{"formula": "Sr3MgOs2O9", "sg": "P-3m1", "xc": "r²SCAN", "maximum sphere-projected spin moment [μB]": 1.13}
{"formula": "PdV3O9", "sg": "C2/c", "xc": "r²SCAN", "maximum sphere-projected spin moment [μB]": 0.55, "ΔE (lowest non-altermagnetic order minus lowest altermagnetic order) [meV per magnetic atom]": -3.2}
{"formula": "NaCu2O2", "sg": "Pnma", "xc": "r²SCAN+U", "maximum sphere-projected spin moment [μB]": 0.64, "ΔE (lowest non-altermagnetic order minus lowest altermagnetic order) [meV per magnetic atom]": -1.1, "experiment": "ordered moment = 0.56 μB (for Cu, on the magnetic Cu²⁺ site, by neutron diffraction)"}
{"formula": "EuIrGe3", "sg": "I4mm", "xc": "r²SCAN", "maximum sphere-projected spin moment [μB]": 6.75}
{"formula": "Rb2Ag2PuTe4", "sg": "C2/m", "xc": "r²SCAN+rVV10", "maximum sphere-projected spin moment [μB]": 4.68}
{"formula": "FeGa2GeO6", "sg": "C2/c", "xc": "r²SCAN+U", "maximum sphere-projected spin moment [μB]": 3.45}
{"formula": "Ta4CrSi3", "sg": "I4/mcm", "xc": "r²SCAN", "maximum sphere-projected spin moment [μB]": 2.35}
{"formula": "TlPbFe2I8", "sg": "P1", "xc": "r²SCAN+U+rVV10", "maximum sphere-projected spin moment [μB]": 3.81}
{"formula": "LiYbS2", "sg": "R-3m", "xc": "r²SCAN", "maximum sphere-projected spin moment [μB]": 0.76}
{"formula": "ScTi4Te8", "sg": "R-3m", "xc": "r²SCAN+rVV10", "maximum sphere-projected spin moment [μB]": 0.95}
{"formula": "ScMn2B6", "sg": "Immm", "xc": "r²SCAN", "maximum sphere-projected spin moment [μB]": 1.78}
{"formula": "ZnMnGa4S8", "sg": "P-4", "xc": "r²SCAN", "maximum sphere-projected spin moment [μB]": 4.18}
{"formula": "CrRh2Zn", "sg": "P4/mmm", "xc": "r²SCAN", "maximum sphere-projected spin moment [μB]": 2.66}
{"formula": "AgCrGeS3", "sg": "Cmcm", "xc": "r²SCAN", "maximum sphere-projected spin moment [μB]": 2.71, "average spin splitting in the highest 1 eV of occupied states [eV]": 0.042, "average spin splitting within 1 eV above the conduction band minimum [eV]": 0.049, "ΔE (lowest non-altermagnetic order minus lowest altermagnetic order) [meV per magnetic atom]": 1.2}
{"formula": "Cs3CuHg2F9", "sg": "C2/m", "xc": "r²SCAN+U", "maximum sphere-projected spin moment [μB]": 0.79}
{"formula": "Cd4MnTe4Se", "sg": "I-4", "xc": "r²SCAN+rVV10", "maximum sphere-projected spin moment [μB]": 4.37}
{"formula": "Li4NiRuO6", "sg": "C2", "xc": "r²SCAN+U", "maximum sphere-projected spin moment [μB]": 1.50}
{"formula": "K2Zn4Mn2Si4O15", "sg": "Imm2", "xc": "r²SCAN+U", "maximum sphere-projected spin moment [μB]": 4.02, "ΔE (lowest non-altermagnetic order minus lowest altermagnetic order) [meV per magnetic atom]": -0.4}
{"formula": "CaIrAsO6", "sg": "P-31c", "xc": "r²SCAN", "maximum sphere-projected spin moment [μB]": 0.82}
{"formula": "BiFeSbO6", "sg": "P-3", "xc": "r²SCAN+U", "maximum sphere-projected spin moment [μB]": 3.93}
{"formula": "HfNbCr", "sg": "Imma", "xc": "r²SCAN", "maximum sphere-projected spin moment [μB]": 2.40, "ΔE (lowest non-altermagnetic order minus lowest altermagnetic order) [meV per magnetic atom]": -21}
{"formula": "Ta5MnRu4", "sg": "P4/mmm", "xc": "r²SCAN", "maximum sphere-projected spin moment [μB]": 0.13}
{"formula": "CuSe2O5", "sg": "C2/c", "xc": "r²SCAN+rVV10", "maximum sphere-projected spin moment [μB]": 0.64, "ΔE (lowest non-altermagnetic order minus lowest altermagnetic order) [meV per magnetic atom]": -2.0, "experiment": "ordered moment = 0.52 μB (for Cu, at 6 K, by neutron diffraction, on a single crystal)"}
{"formula": "Mo2CrFe3", "sg": "R-3m", "xc": "r²SCAN", "maximum sphere-projected spin moment [μB]": 2.40}
{"formula": "TiGeMoO6", "sg": "P-31c", "xc": "r²SCAN+U", "maximum sphere-projected spin moment [μB]": 1.19, "ΔE (lowest non-altermagnetic order minus lowest altermagnetic order) [meV per magnetic atom]": -4.8}
{"formula": "MnGeO", "sg": "P1", "xc": "r²SCAN", "maximum sphere-projected spin moment [μB]": 3.75}
{"formula": "ZrCoPdIn", "sg": "F-43m", "xc": "r²SCAN", "maximum sphere-projected spin moment [μB]": 1.76}
{"formula": "SrGd2O4", "sg": "Fd-3m", "xc": "r²SCAN", "maximum sphere-projected spin moment [μB]": 6.86, "average spin splitting in the highest 1 eV of occupied states [eV]": 0.037, "average spin splitting within 1 eV above the conduction band minimum [eV]": 0.038, "ΔE (lowest non-altermagnetic order minus lowest altermagnetic order) [meV per magnetic atom]": 0.0, "experiment": "SrGd2O4 (Pnma): ordered moment = 6.8 μB (for Gd, 1.6 K, powder neutron diffraction)"}
{"formula": "KMgMnCl5", "sg": "C2/c", "xc": "r²SCAN+U+rVV10", "maximum sphere-projected spin moment [μB]": 4.33}
{"formula": "UPd2Al3", "sg": "P6/mmm", "xc": "r²SCAN", "maximum sphere-projected spin moment [μB]": 2.43, "experiment": "ordered moment = 0.83 μB (for U)"}
{"formula": "NpCr2Ge2", "sg": "Immm", "xc": "r²SCAN", "maximum sphere-projected spin moment [μB]": 3.72}
{"formula": "La3AlVSe7", "sg": "P6_3", "xc": "r²SCAN+rVV10", "maximum sphere-projected spin moment [μB]": 2.36, "average spin splitting in the highest 1 eV of occupied states [eV]": 0.004, "average spin splitting within 1 eV above the conduction band minimum [eV]": 0.006, "ΔE (lowest non-altermagnetic order minus lowest altermagnetic order) [meV per magnetic atom]": 0.0}